Simulation summary

r2SCANh gives AcScTeO6 (space group P312) (-2% uniaxial strain along [0001]) an atomic volume of 14.5 A^3/atom.

r2SCAN gives MgMn6Si6 (space group P6/mmm) an atomic volume of 13.1 A^3/atom.

r2SCAN predicts that ScNb₃Se₆ (space group P6₃/mcm) has an atomic volume of 21.5 A^3/atom.

PET-OMat-S (machine-learned potential) predicts that NbSi₄C₅ (space group P3m1) has an atomic volume of 11.3 A^3/atom.

r2SCAN gives Li₅Pd₄Pt (space group P-6m2) an atomic volume of 13.7 A^3/atom.

optB88-vdW gives Rh3Ir (space group Pm-3m) (+1.5% uniaxial strain along [001]) an atomic volume of 14.3 A^3/atom.

r2SCAN+SOC gives ZnZrBi (space group P4/nmm) an atomic volume of 22.8 A^3/atom.

r2SCAN gives a chemically disordered alloy of Zr₀.₉₃₈Nb₀.₀₆₂O₂ (space group P2₁/c) an atomic volume of 11.8 A^3/atom.

r2SCAN gives Ag₂NiO₂ (space group C2/m) an atomic volume of 12.5 A^3/atom. Measurements on it find a volume of 11.82 Å³/atom (diffraction).

r2SCAN+rVV10 predicts that Be₄Se₃O (space group P-43m) has an atomic volume of 14.0 A^3/atom.

PBEsol predicts that ZnSiO₃ ilmenite has an atomic volume of 9.0 A^3/atom. Experiment gives ZnSiO3 (C2/c) a volume of 11.05 Å³/atom (diffraction).

r2SCAN gives Li₂TaIr₄Al (space group P4/mmm) an atomic volume of 13.5 A^3/atom.

HSE06 predicts that ordered Hf₀.₅Ti₀.₅B₂ (space group P6/mmm) has an atomic volume of 9.1 A^3/atom.

r2SCAN gives CsSb(PO₄)₂ (space group R-3) an atomic volume of 15.7 A^3/atom. Experiment gives CsSb(PO4)2 (P-3) a volume of 15.50 Å³/atom (293 K, diffraction).

r2SCAN+rVV10 predicts that layered LiCrO₂ has an atomic volume of 8.6 A^3/atom. In experiments on LiCrO2 (R-3m), the volume is 8.76 Å³/atom (diffraction).

r2SCAN+U predicts that Cu2CrO5 (space group C2/c) has an atomic volume of 11.5 A^3/atom.

r2SCAN+rVV10 gives AgTe5 (space group Cm) an atomic volume of 34.2 A^3/atom.

BEEF-vdW predicts that InAl₂BAs₄ (space group Amm2) has an atomic volume of 22.7 A^3/atom.

r2SCAN predicts that L12 Pt₃Ge has an atomic volume of 15.2 A^3/atom.

BEEF-vdW predicts that HfTi₂N (space group Cmmm) has an atomic volume of 14.9 A^3/atom.

HSE06 gives LiNbRhTl (space group F-43m) an atomic volume of 15.8 A^3/atom.

r2SCAN gives Ga₂AlPAs₂ (space group P3m1) an atomic volume of 22.0 A^3/atom.

r2SCAN predicts that Zr₃IrPt₂Zn₃ (space group P-62m) has an atomic volume of 17.2 A^3/atom.

r2SCAN+D3(BJ) gives OF₂ (space group I4₁/amd) (at 0.5 GPa) an atomic volume of 15.3 A^3/atom.

AM05 predicts that IrCu₃ (space group Pmmm) has an atomic volume of 12.2 A^3/atom.

r2SCAN+rVV10 gives Rb₂MnU₂Se₆ (space group C2/m) an atomic volume of 31.8 A^3/atom.

PBEsol predicts that Sc4NiPt3Cu4Sn4 (space group P-43m) (+1% biaxial strain in the (001) plane) has an atomic volume of 16.3 A^3/atom.

r2SCAN predicts that ScAgGa6 (space group Cmmm) has an atomic volume of 17.8 A^3/atom.

PBEsol gives rock-salt ZrC (space group Fm-3m) an atomic volume of 12.7 A^3/atom. Measurements on it find a volume of 12.98 Å³/atom (298 K, diffraction).

r2SCAN predicts that LiGe₂O₂(AsO₄) (space group C2/c) has an atomic volume of 11.7 A^3/atom.

MS2 gives 211 MAX phase V₂AlC an atomic volume of 11.8 A^3/atom.

LDA+SOC predicts that ordered Cd₀.₇₅Zn₀.₂₅S₀.₅Te₀.₅ (space group P3m1) (at 6 GPa) has an atomic volume of 24.5 A^3/atom.